| Compound | Space group | Case | observed | Theory | Remark | Result |
|---|---|---|---|---|---|---|
| Sn4S5O | Cm | - | - | r²SCAN+rVV10 | - | V/N 24.1 A^3/atom |
| iron bromide (FeBr₂) | Ibam | - | - | r²SCAN+U+rVV10 | - | separation of the two highest valence bands in the VBM spin channel 0.30 eV |
| iron scandium oxide (Fe₂Sc₂O₇) | Fd3̄m | - | - | r²SCAN+U | - | bulk modulus B 205 GPa |
| non-crystalline Si–Al–Y–O–N (33.3 at.% Si, 4.9 at.% Al, 2.9 at.% Y, 20 at.% O and 38.9 at.% N) | - | - | - | r²SCAN+rVV10 | a learned potential made the glass | harmonic specific heat at 500 K 0.893 J/(g K); harmonic specific heat at 600 K 0.954 J/(g K) |
| La2PdScO6 | C2/m | - | - | DFT (r2SCAN) | - | hole effective mass perpendicular to the bc plane 4.6 mₑ; hole effective mass along the c axis 16 mₑ; hole eff. mass (b direction) 16 mₑ |
| B2 YIr | - | - | volume 19.65 Å³/atom (diffraction) | MACE-MPA-0 (a learned potential that was trained on PBE), at its own relaxed structure and not DFT's | - | V/N 20.3 A^3/atom |
| tantalum molybdenum nitride (Ta₃Mo₃N₄) | P4mm | - | - | DFT (r2SCAN) | - | ΔHf -0.86 eV atom⁻¹ |
| Pt2IBr2Cl3 | Cc | - | - | PET-OMat-S+D3(BJ) (machine-learned potential) | - | bulk modulus B 20 GPa |
| ZrNi₂Ir intermetallic | Pmmn | - | - | DFT (r2SCAN) | - | electric field gradient (EFG) Vzz at zirconium nuclei 0.53 ×10²¹ V/m²; electric field gradient asymmetry η at the zirconium nucleus 0.72; magnitude of the Zr quadrupole coupling constant 2.27 MHz; highest pure quadrupole resonance frequency of zirconium 0.628 MHz; electric field gradient (EFG) Vzz at nickel nuclei -1.21 ×10²¹ V/m²; electric field gradient asymmetry η at the nickel nucleus 0.17 |
| calcium nickel tungsten oxide (Ca₂NiWO₆) | P2₁/c | (001)-oriented surface, outermost layer 2 O, subsurface NiW, from the bulk band edges | - | r²SCAN+U | - | surface ionization energy 6.62 eV |
| ordered Cd₀.₅Zn₀.₅Te₀.₂₅Se₀.₇₅ | C2 | gap: G0W0, wavelength: 589, thickness: 500 | - | an independent-particle absorption spectrum with spin-orbit coupling (r²SCAN, with G0W0's shift) | - | computed energy of the absorption threshold above the fundamental gap, including spin–orbit interaction 0.00 eV; refractive index n at 589 nm (with SOC) 2.84; birefringence at 589 nm with SOC 0.075 |
| magnesium zinc telluride (MgZn₅Te₆) | P3m1 | - | - | SevenNet-0 (machine-learned potential) | - | V/N 30.4 A^3/atom |
| NpNbO6 | P-1 | no spin | - | DFT (r2SCAN) | - | mass density 5.69 g/cm3; energy of cohesion 6.15 eV atom⁻¹ |
| Cs2MnW3O12 | R-3m | - | - | r²SCAN+U | - | distance to the convex hull 3 meV atom⁻¹; mass density 6.72 g/cm3 |
| LiBSe₂ | I4̄2d | - | - | G0W0+BSE | - | optical reflectivity at a wavelength of 589 nm 19.12 %; refractive index at a wavelength of 589 nm 2.554 |
| Ca₃Pb intermetallic | Pm3̄m | electron carriers | - | HSE06+SOC | - | thermopower at 900 K for a doping level of 1e+18 cm⁻³ -57 μV K⁻¹; thermopower at 900 K for a doping level of 1e+19 cm⁻³ -58 μV K⁻¹; thermopower at 900 K for a doping level of 1e+20 cm⁻³ -68 μV K⁻¹; thermopower at 900 K for a doping level of 1e+21 cm⁻³ -60 μV K⁻¹ |
| Fe₃Sn intermetallic | Pm3̄m | - | - | DFT (r2SCAN) | - | interband ε2 at 0.5 eV 36; interband ε2 at 0.75 eV 40; interband ε2 at 1 eV 27; interband ε2 at 1.25 eV 20; interband ε2 at 1.5 eV 26; interband ε2 at 2 eV 18 |
| CoPd₃ intermetallic | Cmmm | - | - | HISS | - | computed E_gap 0.00 eV |
| trigonal PtSe₂(0001)/tetragonal BaWO₄(101) contact | - | - | - | r²SCAN+rVV10 with HSE06 band edges | this method failed a lab check: a barrier's change between two metals on one substrate | ΦBn 4.08 eV; ΦBp 2.14 eV |
| Mn₃Co₂ intermetallic | R3̄m | - | - | DFT (r2SCAN) | - | net magnetic moment μ 0.00 μB per atom |
| Ru5Ir | Cm | - | - | DFT (r2SCAN) | - | ρλ figure of merit along the worst transport axis 6.14 ×10⁻¹⁶ Ω m² |
| RhPt₂Ga₂ intermetallic | P3̄m1 | - | - | DFT (r2SCAN) | - | Bader partial charge averaged over Rh sites -0.36 e; Bader partial charge averaged over Pt sites -0.66 e; Bader partial charge averaged over Ga sites 0.83 e |
| benitoite-type BaSnSi₃O₉ | - | Vac_Si | - | r²SCAN with HSE06 band edges | - | (-1/-2) double acceptor level above the valence band 3.09 eV; (-1/-2) double acceptor level below the conduction band 2.71 eV; (-2/-3) triple acceptor level above the valence band 4.47 eV; (-2/-3) triple acceptor level below the conduction band 1.33 eV; (-3/-4) transition level above the valence band 4.88 eV; (-3/-4) transition level below the conduction band 0.92 eV |
| C₃₂H₂₈Ag₂F₂N₂O₄ | P1̄ | - | - | r²SCAN+rVV10 | - | Ag 4d electron count per atom (filled states) 9.8; normalized first moment of the occupied Ag 4d projected density of states about the VBM -1.96 eV; C 2p electron count per atom (filled states) 2.8; normalized first moment of the occupied C 2p projected density of states about the VBM -5.35 eV; O 2p electron count per atom (filled states) 4.7; normalized first moment of the occupied O 2p projected density of states about the VBM -3.78 eV |
| scandium telluride (Sc₂Te₃) | P3̄1c | at 300 K | - | r²SCAN+rVV10 | - | lattice thermal conductivity κL 3.4 W m-1 K-1; lattice thermal conductivity without isotope scattering 3.4 W m-1 K-1; lattice thermal conductivity κL for 100 nm grains 2.1 W m-1 K-1; thermal diffusivity of the lattice 2.5 mm²/s; constant-volume heat capacity 1.33 MJ/(m³ K); heat-capacity-weighted anharmonic phonon linewidth as a percentage of frequency 1.6 |
| ordered InP₀.₂₅Sb₀.₇₅ | P3m1 | on the lattice of In4AsSb3 | - | SevenNet-0 (machine-learned potential) | - | lowest zone-center optical phonon frequency (negative if imaginary) 26.30 cm-1 |
| VMnIrAu intermetallic | Pmmm | - | - | DFT (LDA) | doubtful | θD from elastic constants 419.9 K |
| sodium gallium chromium oxide (NaGaCr₂O₈) | C2/m | free holes | - | HSE06+SOC | - | thermopower at 900 K for a doping level of 1e+18 cm⁻³ 791 μV K⁻¹; thermopower at 900 K for a doping level of 1e+19 cm⁻³ 592 μV K⁻¹; thermopower at 900 K for a doping level of 1e+20 cm⁻³ 394 μV K⁻¹; thermopower at 900 K for a doping level of 1e+21 cm⁻³ 197 μV K⁻¹ |
| calcium indium sulfide (CaIn₂S₄) | Cccm | Vac_In, in the growth that favours it most | - | r²SCAN with HSE06 band edges | - | midgap formation energy 2.07 eV |
| thallium calcium oxide (Tl₂CaO₄) | Cmcm | - | volume 13.72 Å³/atom (diffraction) | DFT (r2SCAN) | - | V/N 13.9 A^3/atom |
| ordered W₀.₅Mo₀.₅Se₁.₅S₀.₅ | P6̄m2 | free holes | - | r²SCAN+SOC | The undoped crystal's own electrons and holes change the coefficient by 10 μV/K or more up to 10¹⁸ per cm³ at 600 K and up to 10¹⁹ at 900 K, and the second set's often at heavier doping and lower temperature too. Those values, of which some even have their sign reversed, hang on the gap, and on giving electrons and holes the same relaxation time. r2SCAN usually makes a gap too narrow. HSE06 gives these bands a gap of 0.79 eV | thermopower at 300 K for a doping level of 1e+18 cm⁻³ 454 μV K⁻¹; thermopower at 300 K for a doping level of 1e+19 cm⁻³ 261 μV K⁻¹; thermopower at 300 K for a doping level of 1e+20 cm⁻³ 107 μV K⁻¹; thermopower at 300 K for a doping level of 1e+21 cm⁻³ 35 μV K⁻¹ |
| Ru₂OBr₈ | C2/m | - | - | r²SCAN+rVV10 shifted to the HSE06 gap | - | long-wavelength index of refraction 3.43; high-frequency dielectric constant ε∞ 11.7; double refraction at long wavelengths 2.465; Δn at 589 nm 1.638; absorption threshold for vertical transitions at α = 1 μm⁻¹ 1.00 eV |